* Ti3TaMoAl (I4/mmm): r2SCAN+rVV10 volume 16.4 Å³ per atom
* RbZn₅ (P6/mmm): DFT-r2SCAN volume 20.0 Å³ per atom
* C₄H₅IN₄O₂ (P1̄): r2SCAN+rVV10 volume 11.4 Å³ per atom [experiment: volume = 12.10 Å³/atom (150 K, diffraction)]
* Cr4TiSe8 (P-3m1): DFT-r2SCAN volume 20.8 Å³ per atom
* K₄Ga₃BC₄ (Imm2): SevenNet-l3i5 (machine-learned potential) (remark: doubtful: it relaxed to a cell whose proportions differ from the given one's by over 8%) volume 17.6 Å³ per atom
* LaYPdSe₃ (P2₁/m): DFT-r2SCAN volume 24.6 Å³ per atom
* KNa3Al4Si4O16 (P63): DFT-r2SCAN volume 12.9 Å³ per atom [experiment: volume = 13.02 Å³/atom (diffraction)]
* IrRhSi₂ (Pmn2₁), superlattice with 2/2 periodicity: DFT-r2SCAN volume 13.9 Å³ per atom